Zn4P6ON12 (space group I-43m, cubic), N monovacancy (V_N); r²SCAN with HSE06 band edges (remark: further charges may be stable); zero-phonon energy for hole capture at a centre of charge -1: 2.84 eV; relaxation energy for hole capture in charge state -1: 0.73 eV; average phonon energy for hole capture in charge state -1: 79 meV; classical NMP hole-capture barrier (initial charge state -1): 1.51 eV; PL peak position for radiative hole capture by the -1 charge state: 2.11 eV; 300 K emission peak width (FWHM) for capture of a VBM hole by the -1 charge state: 0.60 eV
TlLa2NbW2O12 (space group C2/c), temperature: 300; r2SCAN; lattice thermal conductivity along the most conductive direction at 300 K (r2SCAN): 1.08 W/mK; mean κ_lat at 300 K with no phonon–isotope scattering (r2SCAN phonon BTE): 1.00 W/mK; four-phonon scattering fraction for heat-carrying modes at 300 K from the Boltzmann transport equation with r2SCAN: 21.2 %; mean free path above which phonons carry half of the heat at 300 K (Boltzmann transport, r²SCAN): 1.7 nm; κ_lat along the a axis at 300 K from the phonon Boltzmann equation in r2SCAN: 1.07 W/mK; κ_lat,b (300 K, BTE, r2SCAN): 1.04 W/mK
ordered Sn0.75Ge0.25O2 (space group Immm, orthorhombic), pH: 7; a Pourbaix diagram (r²SCAN, with tabulated energies of ions and oxides); ΔG_pbx (pH 7, 1.23 V): 0.04 eV/atom; fraction of non-O, non-H atoms dissolved or released as gas at pH 7 and 1.23 V: 25 %; volume of oxygen-bearing solid decomposition products relative to the original volume at 1.23 V and pH 7: 0.8
ErS2 (space group P21/c, monoclinic); r2SCAN (remark: without LO-TO splitting); ω_max(Γ): 399 1/cm
VFeCoIn (space group F-43m, cubic); PBEsol (remark: not the ground state); lowest zone-centre optic mode frequency (negative when imaginary): 169.4 1/cm
Rb2KScF6 (space group I4/m, tetragonal), (001) face, terminated by F over 2 Rb, from the bulk band edges; HSE06; VBM depth below vacuum: 8.49 eV
KNiCoSe2 (space group C222); r2SCAN; D_calc: 5.02 g/cm3; signed distance to the hull of all other phases (positive above): 37 meV/atom; DOS(EF): 0.12 per eV per atom
TlErF4 (space group Cmcm, orthorhombic); r2SCAN; formation energy: -3.59 eV/atom
Y6Rh2N (space group P21/c, monoclinic); r2SCAN; formation energy: -0.86 eV/atom
BaMg7Zn5 (space group Imm2, orthorhombic); r2SCAN; hyperbolic window width: 0.00 eV; average interband ε₂ between 800 and 2500 nm: 69
TiB (titanium monoboride) (space group Pnma, orthorhombic), dilute Ni dopant; r2SCAN (remark: it replaces B; with a chemical potential of -1.79 eV for the replaced atom); enthalpy of dissolution of the solute from its elemental form: 0.81 eV
half-Heusler TiIrSb (space group F-43m, cubic), (100) face, terminated by TiSb over Ir, from the bulk band edges; HSE06; VBM depth below vacuum: 4.54 eV
YNb3Fe8 (space group P3m1, trigonal), double counting: fixed, bands: pbesol, kelvin: 600; PBEsol+DMFT at 600 K with a fixed double counting, paramagnetic; Eg (DMFT, paramagnetic): 0.0 eV; DMFT mass enhancement: 2.18; DMFT-calculated electronic heat capacity coefficient per f.u.: 120.1 mJ/(mol K²); maximum persistent local magnetic moment along one axis in the paramagnetic state (DMFT): 1.06 μ_B; largest instantaneous local magnetic moment along one axis from DMFT: 2.10 μ_B
La6ZnGe2S14 (space group P3, trigonal); r2SCAN (remark: signs depend on the cell's orientation); purely electronic Pockels coefficient r13: 0.41 pm/V; purely electronic Pockels coefficient r51: 0.41 pm/V; purely electronic Pockels coefficient r22: -0.14 pm/V; purely electronic Pockels coefficient r33: -0.50 pm/V; purely electronic Pockels coefficient r41: 0.00 pm/V; purely electronic Pockels coefficient r11: 0.04 pm/V
CaTa2Rh3 (space group P4/mmm, tetragonal); r2SCAN; unscreened plasma energy of the conduction electrons: 3.65 eV; unscreened plasma energy (minimum over polarisation directions): 1.79 eV; lowest plasmon energy ħω_pl: 12.14 eV; solar energy absorption of an opaque layer: 45 %; luminous transmittance of a 10 nm thick film: 27 %; hyperbolic window width: 0.00 eV
Sc5Cu2Te (space group I4/mcm, tetragonal); r2SCAN; interband ε2 at 0.5 eV: 60; interband ε2 at 0.75 eV: 53; interband ε2 at 1 eV: 43; interband ε2 at 1.25 eV: 24; interband ε2 at 1.5 eV: 20; interband ε2 at 2 eV: 15
orthorhombic Sr2Si (space group Pnma), Li on Sr's site, site 4c at 0.15 0.25 0.58; HSE06; acceptor ionization energy (0/-): 0.01 eV; acceptor level (0/-) below Ec: 0.81 eV
Ba3Al(BO3)3 (space group R-3), B vacancy, in the growth that favours it most; r²SCAN with HSE06 band edges; formation energy in the +2 charge state with the Fermi level at the valence band maximum: 1.00 eV; formation energy in the +1 charge state with the Fermi level at the valence band maximum: 1.67 eV; formation energy in the 0 charge state with the Fermi level at the valence band maximum: 3.44 eV; formation energy in the -1 charge state with the Fermi level at the valence band maximum: 5.30 eV; formation energy in the -2 charge state with the Fermi level at the valence band maximum: 8.72 eV; formation energy in the -3 charge state with the Fermi level at the valence band maximum: 11.58 eV
Si2ON2 (space group Cmc21); RPBE; volume per atom: 12.4 A^3/atom; vs observed: volume = 11.70 Å³/atom (diffraction)
Sr2Ir2In (space group Immm, orthorhombic); r2SCAN; In NQCC (absolute value): 428 MHz; highest pure quadrupole resonance frequency of indium: 70.5 MHz
Li4PdSbO6 (space group C2, monoclinic); r2SCAN; largest on-site spin moment (sphere-integrated): 0.55 μ_B
Ba3Sc2O7 (space group I4/mmm, tetragonal), (101) face, terminated by half a layer of Ba over O, Ba and O; r2SCAN; isotropic surface stress f (tensile positive): 0.5 N/m
ordered CdS0.25Se0.5Te0.25 (space group Amm2, orthorhombic), P = 2 GPa; HSE06; volume per atom: 28.5 A^3/atom
a-SiO2 covered by thallium; r2SCAN (remark: a learned potential made the glass); effective work function: 3.596 eV; separated-electrode WF: 3.435 eV; work of separation with slabs frozen at the interface geometry: 0.140 J m⁻²